Laboratory data

As measured, Pd (ccp, Fm-3m, 4 atoms per cell) is found to have a cell volume V of 58.84 Å³. Rb2MgF4 (K2NiF4 type, I4/mmm, 14 atoms per cell) was studied experimentally, and its cell volume V equals 226.7 Å³. As measured, GdIn3 (Pm-3m, Z = 1, single crystal, 295 K, X-ray diffraction) is found to have a cell volume V of 97.76 Å³. SiO2 (stishovite, P42/mnm, 6 atoms per cell, quenched from high pressure, X-ray diffraction) was studied experimentally, and its cell volume V equals 46.53 Å³. EuIn2P2 (P63/mmc, 10 atoms per cell, 90 K, diffraction) was studied experimentally, and its cell volume V equals 254 Å³. FeS (troilite 2H, P-62c, Z = 12) was studied experimentally, and its cell volume V equals 362.3 Å³. As measured, Au3Cu (cubic, ordered, Pm-3m, Z = 1) is found to have a cell volume V of 63.04 Å³. As measured, CaTi4(CoO4)3 (Im-3, Z = 2, synchrotron X-ray powder diffraction) is found to have a cell volume V of 411.8 Å³.